Simulation summary

At the r2SCAN meta-GGA level, TmBi$_2$O$_4$Br (P4/mmm) (at 300 K) shows a median group velocity v$_g$ of the heat carriers in the direction of maximum thermal conductivity of 2.0 km s⁻¹ and a median lifetime of heat-carrying phonons along the direction of highest thermal conductivity of 15 ps.
At the r²SCAN+rVV10 level, RbMnBi (P4/nmm) shows a shear modulus G of 12.9 GPa, a modulus of elasticity of 32.6 GPa, a Poisson ratio (ν) of 0.26, a theoretical density of 5.88 g/cm^3, a hydrostatic bulk modulus of 22.6 GPa and a universal anisotropy factor A$_U$ of 1.3.
At the r²SCAN+U level, Mg$_4$VO$_5$(1 1 0) surface (I4/m) (terminated by a half-occupied layer of VO over MgO) shows an empty surface state depth below E$_C$ of 1.76 eV and a tensile surface stress τ averaged over in-plane directions of 1.7 N/m.
According to r2SCAN meta-GGA, ordered ZnSe$_{0.8}$S$_{0.2}$ (R3m) has a B$_0$ of 67 GPa.
At the r2SCAN meta-GGA level, TiNb$_4$C$_4$ (I4/m) (remark: metallic, and in good metals electrons carry most of the heat) shows a B/G ratio of 1.53, a compressional wave velocity of 7.87 km s⁻¹, a shear sound velocity of 4.65 km s⁻¹, a Debye sound velocity v$_D$ of 5.16 km s⁻¹, a Debye temperature (Θ$_D$) of 665 K and a κ$_L$,min of 1.8 W/m-K.
According to r²SCAN shifted to the HSE06 gap, BaCoIO$_6$ (P312) has a direct absorption onset at α = 1 μm⁻¹ of 4.35 eV, a computed absorption edge offset above E$_g$ of 0.21 eV, a direct absorption onset at α = 10 μm⁻¹ of 4.55 eV, a direct absorption coefficient at 589 nm of 0.00 per μm and an ideal solar cell efficiency for a 0.5 μm thick absorber with direct absorption only of 0.0 %.
According to r2SCAN meta-GGA, Sr$_6$Ca$_3$Ir (Cmcm) has a ρλ along the worst axis of 39.2 ×10⁻¹⁶ Ω m².
According to Boltzmann equation in PET-MAD, on a structure that the potential relaxed and DFT didn't, tin(IV) selenide (P$\bar{3}$m1) (temperature: 300) has a relative coherence contribution to the lattice thermal conductivity at room temperature (BTE, machine-learned potential) of 1.68 %, a τ$_{4ph}$⁻¹/τ$_{tot}$⁻¹ for heat-carrying phonons at room temperature (machine-learned potential, Boltzmann equation) of 5.3 %, a Λ$_{50}$ at room temperature (phonon BTE, MLIP) of 22.5 nm, a κ$_{ph}$(300 K) along a from Boltzmann transport with a machine-learned force field of 7.30 W/m-K, a κ$_{lat}$ along the b axis at room temperature from the phonon Boltzmann equation with a machine-learned potential of 7.30 W/m-K and a κ$_L$ along c at room temperature (MLIP-BTE) of 0.65 W/m-K. When it is measured, the thermal conductivity is 6.9 W/(m K) (single crystal, in the basal plane, 300 K, laser flash) and the thermal conductivity is 0.9 W/(m K) (single crystal, along c, 300 K, laser flash).